Simulation summary

We ran DFT (PBEsol) on chalcopyrite CuBSe2 (I-42d) and found that its mean linear thermal expansivity at 300 K is 7.918 ppm/K, its heat-capacity-weighted average of the mode Grüneisen parameters at 300 K is 1.131, its Cp (300 K) is 85.44 J/(mol K) and its entropy at 298.15 K is 108.08 J/(mol K). Measurements on SrF2 (Fm-3m) find a linear thermal expansion coefficient of 17.6 10⁻⁶/K, a Grüneisen parameter of 1.62 (fluorite, thermal expansion data) and a heat capacity of 69.99 J/(mol K) (298.15 K, evaluated compilation). When cubic strontium fluoride (SrF2) (#225) (started as Pnma) is calculated with DFT (r2SCAN), the mean linear thermal expansivity at 300 K is 16.42 ppm/K, the heat-capacity-weighted average of the mode Grüneisen parameters at 300 K is 1.611 and the Cp (300 K) is 69.27 J/(mol K). When Sr2BrCl3 (#115) is calculated with PET-OMAD-S (machine-learned potential), the mean linear thermal expansivity at 300 K is 26.12 ppm/K, the heat-capacity-weighted average of the mode Grüneisen parameters at 300 K is 1.993, the Cp (300 K) is 151.98 J/(mol K) and the entropy at 298.15 K is 247.20 J/(mol K). When YTiB4 (Pmmm) is calculated with DFT (PBEsol), the mean linear thermal expansivity at 300 K is 5.792 ppm/K, the heat-capacity-weighted average of the mode Grüneisen parameters at 300 K is 1.318, the Cp (300 K) is 99.96 J/(mol K) and the entropy at 298.15 K is 75.06 J/(mol K). In the lab, TiAl3 (γ, I4/mmm) shows a standard entropy of 94.6 J/(mol K) (298 K). In the lab, TiAl3 (I4/mmm) shows a linear thermal expansion coefficient of 10.65 10⁻⁶/K (293 to 1143 K) and a heat capacity of 98.38 J/(mol K) (298 K). We ran DFT (r2SCAN) on L12 TiAl3 (Pm-3m) and found that its mean linear thermal expansivity at 300 K is 10.65 ppm/K, its heat-capacity-weighted average of the mode Grüneisen parameters at 300 K is 1.562, its Cp (300 K) is 89.92 J/(mol K) and its entropy at 298.15 K is 87.76 J/(mol K). We ran PET-OMAD-S (machine-learned potential) on LuAl (Pm-3m) and found that its mean linear thermal expansivity at 300 K is 13.17 ppm/K, its heat-capacity-weighted average of the mode Grüneisen parameters at 300 K is 1.559, its Cp (300 K) is 47.88 J/(mol K) and its entropy at 298.15 K is 74.66 J/(mol K). When niobium trialuminide (NbAl3) (#166) is calculated with DFT (PBEsol), the mean linear thermal expansivity at 300 K is 12.39 ppm/K, the heat-capacity-weighted average of the mode Grüneisen parameters at 300 K is 2.013, the Cp (300 K) is 92.44 J/(mol K) and the entropy at 298.15 K is 102.72 J/(mol K). When CsCl-type ScIr is calculated with DFT (PBEsol), the mean linear thermal expansivity at 300 K is 7.473 ppm/K, the heat-capacity-weighted average of the mode Grüneisen parameters at 300 K is 1.745, the Cp (300 K) is 46.90 J/(mol K) and the entropy at 298.15 K is 63.36 J/(mol K). We ran PET-OMAD-S (machine-learned potential) on Si3GeC4 (#215) and found that its mean linear thermal expansivity at 300 K is 2.721 ppm/K, its heat-capacity-weighted average of the mode Grüneisen parameters at 300 K is 0.746, its Cp (300 K) is 115.76 J/(mol K) and its entropy at 298.15 K is 80.96 J/(mol K). When MgSi (#62) is calculated with DFT (PBEsol), the mean linear thermal expansivity at 300 K is 15.93 ppm/K, the heat-capacity-weighted average of the mode Grüneisen parameters at 300 K is 1.516, the Cp (300 K) is 46.34 J/(mol K) and the entropy at 298.15 K is 55.46 J/(mol K). In the lab, V (Im-3m) shows a linear thermal expansion coefficient of 8 10⁻⁶/K (bcc, 295 K), a Grüneisen parameter of 1.36 (bcc), a heat capacity of 25.6 J/(mol K) (bcc, 298 K) and a standard entropy of 28.9 J/(mol K) (bcc, 298 K). We ran DFT-LDA on body-centered cubic vanadium (V) (started as bcc) and found that its mean linear thermal expansivity at 300 K is 7.746 ppm/K, its heat-capacity-weighted average of the mode Grüneisen parameters at 300 K is 1.513, its Cp (300 K) is 24.51 J/(mol K) and its entropy at 298.15 K is 29.95 J/(mol K). As measured, Ga2O3 (R-3c) has a linear thermal expansion coefficient of 9.347 10⁻⁶/K (along c, 273 K, constant). As measured, Ga2O3 (rhombic) has a heat capacity of 92.1 J/(mol K) (298 K). As measured, Ga2O3 (β, monoclinic, C2/m) has a standard entropy of 85 J/(mol K). We ran DFT (r2SCAN) on α-gallium(III) oxide (Ga2O3) (#167) and found that its mean linear thermal expansivity at 300 K is 6.513 ppm/K, its heat-capacity-weighted average of the mode Grüneisen parameters at 300 K is 1.452, its Cp (300 K) is 92.85 J/(mol K) and its entropy at 298.15 K is 80.00 J/(mol K). When B2 PdCu (Pm-3m) is calculated with DFT (PBEsol), the mean linear thermal expansivity at 300 K is 12.05 ppm/K, the heat-capacity-weighted average of the mode Grüneisen parameters at 300 K is 2.176, the Cp (300 K) is 49.30 J/(mol K) and the entropy at 298.15 K is 68.94 J/(mol K). When PtS (P42/mmc) is measured, the heat capacity is 43.4 J/(mol K) (298.15 K, evaluated table of thermochemical data) and the standard entropy is 13.16 cal/(mol K) (cooperite, 298.15 K). When platinum(II) sulfide (PtS) (#131) is calculated with PET-OMAD-S (machine-learned potential), the mean linear thermal expansivity at 300 K is 7.713 ppm/K, the heat-capacity-weighted average of the mode Grüneisen parameters at 300 K is 1.444, the Cp (300 K) is 44.06 J/(mol K) and the entropy at 298.15 K is 59.68 J/(mol K). We ran DFT (r2SCAN) on CaPbF4 (#123) and found that its mean linear thermal expansivity at 300 K is 19.41 ppm/K, its heat-capacity-weighted average of the mode Grüneisen parameters at 300 K is 1.962, its Cp (300 K) is 141.12 J/(mol K) and its entropy at 298.15 K is 174.72 J/(mol K). When Pd4SO3 (#121) is calculated with DFT (PBEsol), the mean linear thermal expansivity at 300 K is 5.331 ppm/K, the heat-capacity-weighted average of the mode Grüneisen parameters at 300 K is 0.939, the Cp (300 K) is 163.36 J/(mol K) and the entropy at 298.15 K is 182.96 J/(mol K). When Mg4Cu3AgSb4 (#215) is calculated with DFT (r2SCAN), the mean linear thermal expansivity at 300 K is 16.12 ppm/K, the heat-capacity-weighted average of the mode Grüneisen parameters at 300 K is 1.828, the Cp (300 K) is 293.5 J/(mol K) and the entropy at 298.15 K is 425.5 J/(mol K). In experiments on SiS2 (Ibam), the heat capacity is 77.5 J/(mol K) (298 K) and the standard entropy is 80 J/(mol K). When tetragonal SiS2 (I-42d) is calculated with DFT (r2SCAN), the mean linear thermal expansivity at 300 K is 8.995 ppm/K, the heat-capacity-weighted average of the mode Grüneisen parameters at 300 K is 0.512, the Cp (300 K) is 61.05 J/(mol K) and the entropy at 298.15 K is 68.37 J/(mol K). We ran DFT (PBEsol) on CsCl-type LaTl (#221) and found that its mean linear thermal expansivity at 300 K is 11.50 ppm/K, its heat-capacity-weighted average of the mode Grüneisen parameters at 300 K is 1.352, its Cp (300 K) is 51.16 J/(mol K) and its entropy at 298.15 K is 111.76 J/(mol K). When Cd4TeSe3 (#215) is calculated with DFT (PBEsol), the mean linear thermal expansivity at 300 K is 4.276 ppm/K, the heat-capacity-weighted average of the mode Grüneisen parameters at 300 K is 0.467, the Cp (300 K) is 193.52 J/(mol K) and the entropy at 298.15 K is 354.64 J/(mol K). When Sn3PtO8 (Immm) is calculated with DFT (PBEsol), the mean linear thermal expansivity at 300 K is 3.106 ppm/K, the heat-capacity-weighted average of the mode Grüneisen parameters at 300 K is 0.730, the Cp (300 K) is 222.2 J/(mol K) and the entropy at 298.15 K is 220.2 J/(mol K). We ran DFT (r2SCAN) on HfSi (Fm-3m) and found that its mean linear thermal expansivity at 300 K is 7.035 ppm/K, its heat-capacity-weighted average of the mode Grüneisen parameters at 300 K is 1.348, its Cp (300 K) is 45.12 J/(mol K) and its entropy at 298.15 K is 58.14 J/(mol K). We ran DFT (PBEsol) on Sc2Pt2BiSb (#115) and found that its mean linear thermal expansivity at 300 K is 9.025 ppm/K, its heat-capacity-weighted average of the mode Grüneisen parameters at 300 K is 1.750, its Cp (300 K) is 144.48 J/(mol K) and its entropy at 298.15 K is 217.80 J/(mol K). When AgAl (#51) is calculated with PET-OMAD-S (machine-learned potential), the mean linear thermal expansivity at 300 K is 21.53 ppm/K, the heat-capacity-weighted average of the mode Grüneisen parameters at 300 K is 2.648, the Cp (300 K) is 49.48 J/(mol K) and the entropy at 298.15 K is 71.70 J/(mol K). When GaB3P4 (#8) is calculated with PET-OMAD-S (machine-learned potential), the mean linear thermal expansivity at 300 K is 3.020 ppm/K, the heat-capacity-weighted average of the mode Grüneisen parameters at 300 K is 0.567, the Cp (300 K) is 138.32 J/(mol K) and the entropy at 298.15 K is 118.48 J/(mol K). When L12 TiIr3 is calculated with DFT (PBEsol), the mean linear thermal expansivity at 300 K is 6.511 ppm/K, the heat-capacity-weighted average of the mode Grüneisen parameters at 300 K is 2.268, the Cp (300 K) is 97.32 J/(mol K) and the entropy at 298.15 K is 130.36 J/(mol K). Experiment gives GeO2 (amorphous, glass) a linear thermal expansion coefficient of 7.63 10⁻⁶/K (298 to 573 K). Experiment gives GeO2 (hexagonal, P3121) a heat capacity of 52.1 J/(mol K). Experiment gives GeO2 (phase not stated) a standard entropy of 55 J/(mol K) (298 K). Experiment gives GeO2 (rutile, P42/mnm) a Grüneisen parameter of 1.166 (293 K, thermal, from Hill average bulk modulus, ultrasonic pulse). We ran DFT (PBEsol) on germania (GeO2) (#70) and found that its mean linear thermal expansivity at 300 K is 4.817 ppm/K, its heat-capacity-weighted average of the mode Grüneisen parameters at 300 K is 0.944, its Cp (300 K) is 52.98 J/(mol K) and its entropy at 298.15 K is 45.66 J/(mol K). Experiment gives Ni3Sn (P63/mmc) a heat capacity of 23.821 cal/(mol K) (298 K). Experiment gives Ni3Sn (β') a standard entropy of 131.4 J/(mol K) (298 K). When L12 Ni3Sn (#221) is calculated with DFT (r2SCAN), the mean linear thermal expansivity at 300 K is 11.65 ppm/K, the heat-capacity-weighted average of the mode Grüneisen parameters at 300 K is 2.079, the Cp (300 K) is 97.08 J/(mol K) and the entropy at 298.15 K is 124.56 J/(mol K). We ran DFT (PBEsol) on SiGeO4 (C2221) and found that its mean linear thermal expansivity at 300 K is 16.86 ppm/K, its heat-capacity-weighted average of the mode Grüneisen parameters at 300 K is 0.455, its Cp (300 K) is 99.30 J/(mol K) and its entropy at 298.15 K is 106.50 J/(mol K). We ran DFT (PBEsol) on Zr2SiGeO8 (#119) and found that its mean linear thermal expansivity at 300 K is 2.627 ppm/K, its heat-capacity-weighted average of the mode Grüneisen parameters at 300 K is 0.640, its Cp (300 K) is 211.4 J/(mol K) and its entropy at 298.15 K is 193.0 J/(mol K). In the lab, GaP (F-43m) shows a linear thermal expansion coefficient of 4.7 10⁻⁶/K (298 K), a Grüneisen parameter of 0.76 (high-temperature value, thermal expansion) and a heat capacity of 44.11 J/(mol K) (298.15 K). In the lab, GaP (cubic, F-43m) shows a standard entropy of 52.3 J/(mol K) (298 K). We ran DFT (PBEsol) on 2H-gallium phosphide (GaP) and found that its mean linear thermal expansivity at 300 K is 4.549 ppm/K, its heat-capacity-weighted average of the mode Grüneisen parameters at 300 K is 0.623, its Cp (300 K) is 43.76 J/(mol K) and its entropy at 298.15 K is 53.04 J/(mol K). When half-Heusler MgCuSb is calculated with PET-OMAD-S (machine-learned potential), the mean linear thermal expansivity at 300 K is 17.51 ppm/K, the heat-capacity-weighted average of the mode Grüneisen parameters at 300 K is 1.780, the Cp (300 K) is 72.96 J/(mol K) and the entropy at 298.15 K is 103.44 J/(mol K).